Calculated properties

Task: estimate the r2SCAN+U fit to orders result for K2Co2O5 (C2/c) (transition: Néel).
Answer: Curie–Weiss temperature ΘCW from exchange parameters fitted to magnetic orderings -1953 K, spin-wave bandwidth (total-energy mapping method) 192 meV and magnon velocity vm by energy-mapping analysis 67.9 km/s

Task: estimate the DFT (r2SCAN) result for orthorhombic BiTaO4 (#36).
Answer: crystallographic density Dx 9.04 g/cm³ and cohesive energy 6.01 eV per atom
Experiment gives BiTaO4 (phase not stated) a density of 9.149 g/cm³ (from XRD lattice parameters).

Q: What does hybrid DFT (HSE06) give for trigonal K2Hf(BO3)2 (#147)?
A: The calculated electronic band gap is 5.94 eV.

Q: What does derived from HSE06 and from r2SCAN's bands fitted to HSE06's (with spin-orbit coupling) give for monoclinic Ga2Al4O9 (#15) (temperature: 300, bands: hse06, carriers: holes, doping: 19)?
A: The calculated band gap with SOC is 6.27 eV.

Task: estimate the DFT-LDA result for nickeline (NiAs) ((0001) biaxial strain, ε = +1%) (remark: doubtful).
Answer: average Fermi velocity 5.355 10⁵ m/s

Task: estimate the DFT (PBE) result for Rb3GdI6 (R3).
Answer: net spin moment 0.70 μ_B/atom

Q: What does DFT (PBEsol) give for cubic Pd (#225) (strained +3.38% in shear between [110] and [001])?
A: The intrinsic resistivity at 300 K is 8.1 μΩ cm.
In experiments on unstrained Pd (Fm-3m), the resistivity is 11 μΩ cm (293 K).

Task: estimate the r2SCAN+rVV10 result for CoTeCl (C2/m).
Answer: wavenumber of the lowest optical phonon at the Γ point 101 cm⁻¹ and highest phonon frequency at Γ with the non-analytical term correction 287 cm⁻¹

Q: What does SevenNet-0 (machine-learned potential) give for rhombohedral RbO3Cl (#160)?
A: The E_f is -0.79 eV per atom.
In the lab, it shows a formation enthalpy of -403 kJ/mol (at 298 K, from a table of recommended values).

Task: estimate the DFT (r2SCAN) result for tetragonal NbVO5 (#85).
Answer: crystallographic density Dx 4.03 g/cm³, formation energy with respect to competing phases 7 meV atom⁻¹ and cohesive energy 6.33 eV per atom

Q: What does r2SCAN+U give for tetragonal CsCoF4 (#129)?
A: The E_f is -2.54 eV per atom.

Task: estimate the DFT (PBEsol) result for cubic ScRu3C (#221) (wavelength: 450, thickness: 10).
Answer: smallest principal plasma frequency ħω_p 4.30 eV, R at 450 nm 61 %, −Re(ε)/Im(ε) at a wavelength of 450 nm 0.00, L* colour parameter 76, red–green coordinate a* 1 and color coordinate b* -8